First-principles data

* TiZr₂HfN₄ (P2/m): r2SCAN N 2p electron count per atom (filled states) 4.2, band center ε_2p − E_F of occupied N states -5.45 eV
* K2Se5 (C2/m): HSE06 computed minimum direct band gap 1.77 eV, bandgap calculated with spin–orbit coupling (SOC) 1.35 eV
* Nb2P4O15 (P21), N on O's site, site 2a at 0.48 0.77 0.72, in the growth that favours it most: r2SCAN with HSE06 band edges formation energy at the VBM for charge state +2 -1.45 eV, formation energy at the VBM for charge state 0 3.01 eV, formation energy at the VBM for charge state -1 5.42 eV
* NiP₄ (C2/m): r2SCAN ρλ along the worst axis 16.2 ×10⁻¹⁶ Ω m²
* YbPo (Fm3̄m): r2SCAN shear modulus G 26 GPa, Young's modulus (Y) 63 GPa
* MgCrV3S8 (R3m): r2SCAN bare plasma frequency ω_pl 0.89 eV, square root of the mean-square Fermi velocity 1.11 ×10⁵ m/s, ρ_0 × λ 72.2 ×10⁻¹⁶ Ω m², smallest principal plasma frequency 0.70 eV, plasma frequency along the direction where it is highest 1.18 eV, resistivity–mean free path product along the best axis 45.6 ×10⁻¹⁶ Ω m²
* hexagonal TiBaO₃, O self-interstitial, in the growth that favours it most: r2SCAN with HSE06 band edges (remark: further charges may be stable; The perfect crystal gains by a distortion that a defect or a carrier set off in another calculation, so it is probably unstable at 0 K, and these numbers are for the undistorted form) formation energy at the VBM for charge state 0 2.77 eV, formation energy at the VBM for charge state -1 5.44 eV, formation energy at the VBM for charge state -2 7.15 eV
* anatase TiO₂, vacancy–H complex (V_O–Hᵢ): HSE06 (remark: the atom fills the vacancy) total magnetisation (charge state +1) 0 μ_B
* AlCu₆Hf (Pmm2): r2SCAN ρλ along the worst axis 19.9 ×10⁻¹⁶ Ω m²
* Bi₂Au₉La (R3̄m): r2SCAN volume-normalized absorption cross section of a small nanosphere in water (400–700 nm) 14 μm²/μm³, volume-normalized absorption cross section of a small nanosphere in water (700–1350 nm) 4.9 μm²/μm³
* B13C2 (R-3m), dilute Si solute: r2SCAN (remark: it replaces B; with a chemical potential of -0.02 eV for the replaced atom) solution energy relative to the elemental solute 0.21 eV
* Mg4GaAl (Amm2): r2SCAN CIE 1976 lightness 94, a* 0.00, b* coordinate in CIELAB colour space 0.00, colour coordinate C* (CIELAB) 1
* NiSO4 (Cmcm), at 600 K: r2SCAN+U median mean free path (MFP) of heat-conducting phonons 11 nm, median group velocity of heat-carrying phonons 3.5 km/s, median phonon lifetime (heat-carrying modes) 3.1 ps
* rock salt ZnO: HSEsol computed minimum direct energy gap 3.851 eV [experiment: ZnO (wurtzite, P63mc): band gap = 3.37 eV]
* Ni₂RhMo (P4/mmm): PET-OMat-S (machine-learned potential) elastic stiffness constant C44 137.2 GPa, Poisson's ratio (Voigt–Reuss–Hill average) 0.324, longitudinal sound velocity v_l (polycrystalline) 5.894 km/s, polycrystalline transverse sound velocity 3.010 km/s, θ_D from the mean sound velocity 429.6 K
* ordered InAs₀.₈₇₅P₀.₁₂₅ (F4̄3m), As self-interstitial: r2SCAN+rVV10 with HSE06 band edges E(2+/+) - E_VBM 0.13 eV, E_CBM - E(2+/+) 0.40 eV, E(+/0) - E_VBM 0.42 eV, E_CBM - E(+/0) 0.11 eV
* ScSi₃C₃ (C2/m): r2SCAN volumetric mass density 3.24 g/cm3, ΔE vs. competing phases 165 meV per atom, E_coh per atom 6.10 eV/atom, electronic density of states at the Fermi level N(E_F) 0.06 per eV per atom
* LiMgCoPb (F-43m): PBEsol (remark: without LO-TO splitting) highest Γ-point phonon frequency 371 cm^-1
* I4/mmm In(110)/Fm3̄m Pt(111) junction: r2SCAN+rVV10 separation work 3.23 J/m^2, minimum distance across the interface d_min 2.64 Å, work function difference (In minus Pt) -1.66 eV
* AlZnAg₂Se₄ (I4̄): r2SCAN+rVV10 closest Al–Se contact distance 2.39 Å, closest Zn–Se contact distance 2.43 Å, closest Ag–Se contact distance 2.60 Å
* KVO₂(SeO₄)·3H₂O (P2₁): r2SCAN convex hull distance ΔE_hull 3 meV per atom, E_coh per atom 4.02 eV/atom, volumetric mass density 2.68 g/cm3
* SnCaTe₂ (P4/mmm): r2SCAN+rVV10 (remark: has imaginary modes) most imaginary phonon frequency -25 cm^-1, maximum phonon wavenumber 200 cm^-1, maximum longitudinal phonon frequency at the Gamma point 182 cm^-1
* Pd₄Te (110) surface (P4̄2₁c), 15.2 Å film: PBEsol D(E) averaged from about 0.2 eV below to about 0.2 eV above E_F 0.792 states/eV per atom
* PdYBaS₃ (Cmcm): r2SCAN ΔE_f -1.85 eV/atom
* PuNpBr₅ (P2₁/m): r2SCAN+rVV10 computed electronic band gap 0.16 eV
* ScAgBaF₆ (P3̄1c): r2SCAN + SOC spin splitting of the valence band 0.00 meV, valence-band spin-splitting coefficient α 0.00 eV Å, spin-orbit-induced spin splitting in the conduction band 0.00 meV, coefficient α of the linear-in-k spin splitting in the conduction band 0.00 eV Å
* Heusler SnHfPd₂: r2SCAN volume-normalized absorption cross section of a small nanosphere in water (400–700 nm) 15 μm²/μm³, volume-normalized absorption cross section of a small nanosphere in water (700–1350 nm) 5.1 μm²/μm³
* tetragonal scheelite VBiO₄: r2SCAN 16 component of the elastic stiffness tensor in Voigt notation -21.7 GPa
* GaY₃O₆ (R3): HSE06 computed electronic band gap 5.91 eV [experiment: GaY3O6 (Cmc21): band gap = 5.49 eV (powder, UV-visible absorption)]
* TiAgKF₆ (P312): r2SCAN shifted to the HSE06 gap ordinary-ray index of refraction at a wavelength of 589 nm 1.53, refractive index along the c axis at 589 nm 1.49
* BaO₂ (Cmcm): HSE06 computed electronic band gap 4.20 eV
* Ag₂YLaSr₂Se₆ (Cm): SevenNet-l3i5 (machine-learned potential) softest optical mode frequency at q = 0 (negative if unstable) 18.71 cm^-1